Measured properties

formula & method & cell volume V [Å³] \\
\hline
MnSn2 (C16, I4/mcm, 12 atoms per cell) & experiment & 241.5 \\
TaCu3Se4 (P-43m, 8 atoms per cell, single crystal, 298 K, single-crystal X-ray diffraction) & experiment & 181.4 \\
K3HSe2O8 (C2/c, Z = 4, diffraction) & experiment & 869.4 \\
Ba(FeSb3)4 (Im-3, Z = 2, powder X-ray diffraction) & experiment & 778.4 \\
Te2SO7 (Pmn21, Z = 2, diffraction) & experiment & 286.7 \\
Mg2Au (Pnma, 108 atoms per cell, diffraction) & experiment & 2051 \\
Yb2Ti2O7 (cubic pyrochlore, Fd-3m, 88 atoms per cell, 250 K, neutron powder diffraction) & experiment & 1006 \\
CeCuGe (P63/mmc, Z = 2, diffraction) & experiment & 126.9 \\
BaEu2ZnO5 (Pnma, 36 atoms per cell, powder X-ray Rietveld refinement) & experiment & 521.2 \\
UCl2O2 (Pnma, Z = 4, diffraction) & experiment & 419.8 \\
La2O2S (A-type rare earth oxide, P-3m1, Z = 1) & experiment & 98.67 \\
Ag3SbS3 (R3c, hexagonal axes, 42 atoms per cell, 298 K) & experiment & 921.1 \\
GdMg (CsCl type, Pm-3m, 2 atoms per cell, powder, 302 K, X-ray diffraction) & experiment & 55.39 \\
TiSe2 (P-3m1, 3 atoms per cell, diffraction) & experiment & 65.39 \\
AgCu2PS4 (Pmn21, Z = 2, single crystal, 293 K, single-crystal X-ray diffraction) & experiment & 296.6 \\
RbBr (NaCl structure, Fm-3m, 8 atoms per cell) & experiment & 324.2 \\